DFT results

According to DFT (r2SCAN), La1 Se2 Zr1 (space group #166) has an atomic volume of 24.0 Å3/atom. According to MACE-MPA-0 (machine-learned potential), Co1 Pt2 Si6 (space group #164) has an atomic volume of 15.2 Å3/atom. At the r2SCAN+rVV10 level, Co1 Si1 Ta4 (space group #124) shows an atomic volume of 15.7 Å3/atom. At the r2SCAN+U level, Al1 Cr1 Mn1 O4 (space group #74) shows an atomic volume of 10.3 Å3/atom. At the DFT-PBEsol level, C1 Nb2 Zr1 (space group #194) shows an atomic volume of 16.0 Å3/atom. According to DFT (r2SCAN), KNb2O5 (space group Cmmm) has an atomic volume of 12.5 Å3/atom. According to r2SCAN+D3(BJ), LiH (space group Fm-3m) (at 20 GPa) has an atomic volume of 5.7 Å3/atom. When LiH (Fm-3m) at ambient pressure is measured, the volume is 8.16 Å³/atom (diffraction). At the r2SCAN+rVV10 level, Cs1 I3 V1 (space group #194) shows an atomic volume of 38.1 Å3/atom. Experimentally, it has a volume of 38.72 Å³/atom (diffraction).